- Ba8ZnB6N12 (space group Fd-3m): an estimate of Ce³⁺'s light (PBEsol ΔSCF and a learned potential's force constants) (remark: in a strongly distorted host) estimated Stokes shift of the Ce³⁺ emission 0.50 eV, est. emission FWHM per band (Ce³⁺ doublet, 300 K) 290 meV
- Ba9Sc2Si6O24 (space group R-3): r2SCAN electron DOS mass m_de 2.1 mₑ, conduction-band effective DOS at 300 K 7.6e+19 per cm³, energy separation between the two lowest conduction bands 0.02 eV, m_h 9.2 mₑ, m_dh* 13 mₑ, effective density of states in the valence band at 300 K 1.2e+21 per cm³
- In4AlPAs4 (space group Cm), +2% biaxial strain in the (001) plane: HSE06 calculated energy gap 0.8 eV
- Tl2Ti2O7 (space group C2/m), in the unit cell of In2Ti2O7: SCAN+rVV10 calculated minimum vertical band gap 2.550 eV
- (001)-oriented CaRu2Ge2 surface (space group I4/mmm), Ca termination above Ge: r2SCAN E_vac − E_F 2.3 eV
- La4IrAl (space group F-43m): r2SCAN (remark: the magnetic order is undecided) highest magnetic moment on any atom 0.16 μ_B, magnetization 0.03 T, absolute value of the spin polarization at E_F 32 %, FM stabilisation energy against the most favourable competing order 3 meV per magnetic atom
- KSc2F7 (space group Cmmm), F vacancy (VF), Wyckoff position 8q at (0.19, 0.14, 0.5): r²SCAN with HSE06 band edges (remark: further charges may be stable) free-to-bound emission linewidth at 300 K (hole capture in charge state 0) 0.86 eV
- CaGaGe (space group P63/mmc): r2SCAN imaginary part of the interband dielectric function at 0.5 eV 2.9, imaginary part of the interband dielectric function at 0.75 eV 2.4, imaginary part of the interband dielectric function at 1 eV 6.5, imaginary part of the interband dielectric function at 1.25 eV 23, imaginary part of the interband dielectric function at 1.5 eV 18, imaginary part of the interband dielectric function at 2 eV 20
- ZnP2 (space group P-3m1): LDA lowest Γ-point phonon frequency excluding acoustic modes (imaginary reported as negative) 142.4 cm^-1
- NaBeAs (space group P63/mmc): HSE06 calculated energy gap 2.0 eV
- GaCrSe3 (space group Pnma), at 300 kelvin: r2SCAN frequency ω at which the normalized cumulative κ_L of 100 nm grains reaches 50% 62 cm^-1, frequency ω at which the normalized cumulative κ_L of 100 nm grains reaches 90% 108 cm^-1
- La5Pd5Zn2 (space group C2/m): r2SCAN hyperbolic spectral bandwidth Δ(ħω) 0.00 eV, average imaginary part of the interband relative permittivity (800–2500 nm) 40
- TbH2Br (space group R-3m): r²SCAN+rVV10 layer height h from lowest to highest nucleus 7.09 Å, single-layer strain on separation from the parent crystal 0.0 %, bulk interlayer spacing 10.28 Å, shortest interatomic distance between layers 3.86 Å
- Sr(HF2)2 (space group Fddd): r2SCAN average partial charge on strontium by Bader partitioning 1.75 e, average partial charge on hydrogen by Bader partitioning 0.74 e, average partial charge on fluorine by Bader partitioning -0.81 e
- MnFe3Al4 (space group P4/mmm): r2SCAN reflectivity (450 nm) 49 %, reflectivity (550 nm) 49 %, reflectivity (633 nm) 53 %, reflectivity (650 nm) 54 %
- Ti2RuO6 (space group P42/mnm): r²SCAN+U highest magnetic moment on any atom 1.19 μ_B, magnetization 0.00 T, FM stabilisation energy against the most favourable competing order -6 meV per magnetic atom
- La-4310 (space group Cmce): vdW-DF2 Ni spin moment 0.96 μ_B
- Ga2AlNAs2 (space group P3m1), in the unit cell of Ga2AlNP2: PBEsol electronic density of states near the Fermi level (within about 0.4 eV) 0.089 states/eV per atom
- Y2Rh6BC (space group Fm-3m): r2SCAN perceptual lightness L* 79, CIELAB red-green coordinate a* -2, color parameter b* -3, CIELAB chroma C* 4
- Mn3GeC (space group Pm-3m): r2SCAN ΔE_f -0.1 eV atom⁻¹
- As4Te3 (space group R-3m): r²SCAN+rVV10 shear modulus of elasticity 22.5 GPa, Young's modulus 56.9 GPa, density 6.22 g/cm^3, inverse volume compressibility 34.8 GPa, elastic anisotropy index Aᵁ 2.2
- Sc5Co4Cu (space group P4/mmm): rev-vdW-DF2 electronic density of states near the Fermi level (within about 0.2 eV) 0.534 states/eV per atom
- NaPbF5 (space group C2/c): r2SCAN formation energy relative to the convex hull 21 meV per atom, cohesive energy E_c 3.56 eV atom⁻¹, density 4.63 g/cm^3, formation energy E_f calculated with spin–orbit coupling (SOC) -2.330 eV atom⁻¹
- Mg2Ge2P3Sb (space group C2): PET-OMat-S+D3(BJ) (machine-learned potential) lowest Γ-point phonon frequency excluding acoustic modes (imaginary reported as negative) 72.18 cm^-1
- LaCu6Al6 (space group Immm): r2SCAN La 5d partial density of states at the Fermi level per eV per La atom 0.53, La 4f partial density of states at the Fermi level per eV per La atom 0.066, Cu 3d partial density of states at the Fermi level per eV per Cu atom 0.081, Al 3p partial density of states at the Fermi level per eV per Al atom 0.25
- (001)-oriented α-MnC2O4·2H2O surface, 2 O termination above CH2: r²SCAN+U+rVV10 surface formation energy 0.3 J m⁻²
- HfTa5C5 (space group C2/m), neutral Ta vacancy (VTa) (site 1 of 3), 33-atom cell, chemical potentials of the pure elements: PET-OMat-S (machine-learned potential) formation energy E_f 3.4 eV
- P63/mmc Tb(0001) on Pnma Zr3N4(100): r²SCAN+rVV10 (remark: this method failed a lab check: work of separation) interface separation energy 2.92 J m⁻²
- bixbyite diindium trioxide (space group Ia-3), +2.4% (001) biaxial strain, out-of-plane dimension fixed: GW (G₀W₀@r²SCAN) calculated energy gap 1.6 eV [lab value: unstrained In2O3 (Ia-3): band gap = 2.8 eV (indirect)]
- CsK2CuO2 (space group I4/mmm): r2SCAN principal EFG component V_zz at the Cs site -13.0 ×10²¹ V/m², EFG asymmetry (Cs) 0.00, magnitude of e²qQ/h at the Cs site 1.08 MHz, highest NQR transition frequency for Cs 0.232 MHz, principal EFG component V_zz at the K site 5.89 ×10²¹ V/m², EFG asymmetry (K) 0.00
- Li2SrGeS4 (space group I-42m), substitutional F on the S site (FS), in the growth environment that most promotes this defect: r²SCAN with HSE06 band edges E_f(q = +1, E_F = E_VBM) -0.12 eV, E_f(q = 0, E_F = E_VBM) 2.03 eV, E_f(q = -1, E_F = E_VBM) 3.96 eV
- NbBr2F2 (space group Immm): r²SCAN+rVV10 electron effective mass m* 4.50 mₑ